{"formula": "orthorhombic bismuth niobate (BiNbO4)", "sg": "Cmc2_1", "xc": "WC", "volume [Å³/atom]": 13.7, "observed": "BiNbO4 (P-1): volume = 13.55 Å³/atom (diffraction)"}
{"formula": "Cd2MgHg2ZnS6", "sg": "Cm", "xc": "r²SCAN", "volume [Å³/atom]": 24.1}
{"formula": "triclinic Co2Ca3Te2O12", "sg": "P1", "xc": "r²SCAN+U", "volume [Å³/atom]": 11.8}
{"formula": "Ga6P2AsSb3", "sg": "P3m1", "case": "+2% biaxial strain in the (0001) plane", "xc": "rSCAN", "volume [Å³/atom]": 25.7}
{"formula": "monoclinic Sn2AlLa2", "sg": "C2/m", "xc": "r²SCAN", "volume [Å³/atom]": 29.4}
{"formula": "orthorhombic MnCa2As2", "sg": "Cmc2_1", "xc": "r²SCAN", "volume [Å³/atom]": 24.4}
{"formula": "rhombohedral ordered Cd0.5Zn0.5Se0.5S0.5", "sg": "R3m", "xc": "r²SCAN+rVV10", "volume [Å³/atom]": 23.7}
{"formula": "hexagonal Pd2Ge", "sg": "P-62m", "xc": "vdW-DF3-opt2", "volume [Å³/atom]": 15.1}
{"formula": "Ba6GeS2Cl3", "sg": "C2/m", "xc": "r²SCAN+rVV10", "volume [Å³/atom]": 33.8}
{"formula": "Zr4TiRu5", "sg": "P4/mmm", "xc": "r²SCAN", "volume [Å³/atom]": 16.7}
{"formula": "Ti3W4", "sg": "Fmm2", "xc": "EAM (force field)", "volume [Å³/atom]": 16.6}
{"formula": "Ca2(O2)Cl2", "sg": "C2/m", "xc": "r²SCAN+rVV10", "volume [Å³/atom]": 19.2}
{"formula": "PbNi(SeO3)2", "sg": "Pnma", "xc": "r²SCAN+U", "volume [Å³/atom]": 13.8, "observed": "volume = 13.62 Å³/atom (293 K, diffraction)"}
{"formula": "BiCd4O(BO3)3", "sg": "Cm", "xc": "r²SCAN", "volume [Å³/atom]": 12.2, "observed": "volume = 12.21 Å³/atom (293 K, diffraction)"}
{"formula": "trigonal ordered In0.5Al1.5NAs", "sg": "P3m1", "case": "at 10 GPa", "xc": "PET-MAD-S 1.6 (machine-learned potential)", "volume [Å³/atom]": 16.1}
{"formula": "SrZr0.625Sn0.375O3", "sg": "I4/mcm", "case": "random alloy", "xc": "r²SCAN", "remark": "The cell didn't keep the structure that is given, since the atoms of one kind of site moved 0.33 Å together, so its values are those of a distorted form", "volume [Å³/atom]": 13.7}
{"formula": "chalcopyrite cadmium silicon arsenide", "xc": "r²SCAN", "volume [Å³/atom]": 23.9}
{"formula": "monoclinic CsAsOF4", "sg": "P2_1/c", "xc": "r²SCAN", "volume [Å³/atom]": 16.9}
{"formula": "monoclinic ordered Cs2PtSTe0.5Se0.5", "sg": "Cm", "xc": "HSE", "volume [Å³/atom]": 32.6}
{"formula": "orthorhombic In3Zn2Y2", "sg": "Cmcm", "xc": "r²SCAN", "volume [Å³/atom]": 23.1}
{"formula": "trigonal ordered HgS0.5Se0.5", "sg": "P3m1", "xc": "GGA-PBEsol", "volume [Å³/atom]": 27.1}
{"formula": "Ca2CdPBi", "sg": "Cmc21", "case": "-0.75% uniaxial strain along [100]", "xc": "HSE", "volume [Å³/atom]": 27.1}
{"formula": "In2Ga", "sg": "C2/m", "xc": "r²SCAN", "volume [Å³/atom]": 23.8}
{"formula": "rhombohedral CdAg2AuSc4", "sg": "R-3m", "xc": "PET-OMat-S (machine-learned potential)", "volume [Å³/atom]": 20.6}
{"formula": "hexagonal AlCo2La", "sg": "P6_3/mmc", "xc": "r²SCAN", "volume [Å³/atom]": 19.8}
{"formula": "orthorhombic Co2WY2", "sg": "Immm", "xc": "r²SCAN", "volume [Å³/atom]": 18.6}
{"formula": "MgZnPI", "sg": "Pmm2", "xc": "GGA-PBEsol", "volume [Å³/atom]": 27.3}
{"formula": "trigonal ordered Ga0.5Al1.5NAs", "sg": "P3m1", "xc": "MS1", "volume [Å³/atom]": 16.5}
{"formula": "orthorhombic ordered LaRu2Si0.5Ge1.5N", "sg": "Amm2", "xc": "GGA-PBEsol", "volume [Å³/atom]": 16.8}
{"formula": "rhombohedral GaAuS2", "sg": "R-3m", "xc": "GGA-PBEsol", "volume [Å³/atom]": 19.8}
{"formula": "orthorhombic ordered Zr1.5Ti0.5Pd", "sg": "Amm2", "xc": "PET-OMat-S (machine-learned potential)", "volume [Å³/atom]": 19.2}
{"formula": "trigonal Ir2KO6", "sg": "P-31m", "xc": "r²SCAN", "volume [Å³/atom]": 15.3}